Simulation summary

## BaMgAs2O7 [P-1]
r²SCAN+rVV10 results
formation energy: -2.16 eV per atom

## Ag2PdO2 [Immm]
r²SCAN+rVV10 results
formation energy: -0.34 eV per atom

## rubidium nickel fluoride Rb2NiF6 [Fm-3m]
PBE results
formation energy: -2.23 eV per atom

## MgZnSSe [P3m1]
PBEsol results
formation energy: -0.97 eV per atom

## rubidium cadmium indium arsenide Rb2CdIn4As [P4mm]
r²SCAN results
formation energy: -0.31 eV per atom

## calcium beryllium silicide Ca3Be4Si4 [I4/mmm]
r²SCAN results
formation energy: -0.30 eV per atom

## Ca2PF [R-3m]
r²SCAN results
formation energy: -2.22 eV per atom

## magnesium manganese germanide MgMn6Ge6 [Cmmm]
r²SCAN results
formation energy: -0.13 eV per atom

## cesium rubidium lead fluoride CsRbPb2F6 [R3]
r²SCAN results
formation energy: -2.70 eV per atom

## CrB-type LaGa
PET-OMat-S (machine-learned potential) results
formation energy: -0.59 eV per atom

## K2LiOCl [P4/mmm]
r²SCAN+rVV10 results
formation energy: -1.81 eV per atom

## BaPbTeO6 [P312]
r²SCAN results
formation energy: -1.65 eV per atom

## MoAlB MAB phase
r²SCAN results
formation energy: -0.48 eV per atom
observed: formation enthalpy -132 kJ/mol, or -0.456 eV/atom (layered orthorhombic MoAlB, ceramic, 298 K, thermal analysis and calorimetry with literature data for MoB and Al)

## intermetallic MgRuSn4 [I4/mcm]
rev-vdW-DF2 results
formation energy: -0.21 eV per atom

## B2 RhMg
rev-vdW-DF2 results
formation energy: -0.43 eV per atom

## intermetallic TiPtZn2 [F-43m]
r²SCAN results
formation energy: -0.60 eV per atom

## barium lutetium beryllium oxide Ba2Lu2Be2O7 [R-3m]
PBE results
formation energy: -2.83 eV per atom

## Ce2RuAl3 [P63/mmc]
r²SCAN results
formation energy: -0.57 eV per atom

## ScCo2Ge2 [I4/mmm]
r²SCAN results
formation energy: -0.45 eV per atom

## HfSiC2 [P3m1]
PBEsol results
formation energy: -0.06 eV per atom

## β-GaAlO3 [C2/m]
PBE results
formation energy: -2.40 eV per atom

## intermetallic TaW3 [Cmmm]
r²SCAN results
formation energy: -0.06 eV per atom

## neodymium nitride NdN [P63mc]
PBE results
formation energy: -1.27 eV per atom
observed: NdN (rock salt, Fm-3m): formation enthalpy -327 kJ/mol, or -1.69 eV/atom

## manganese iridium gallium boride Mn3Ir3Ga2B [P-62m]
r²SCAN results
formation energy: -0.48 eV per atom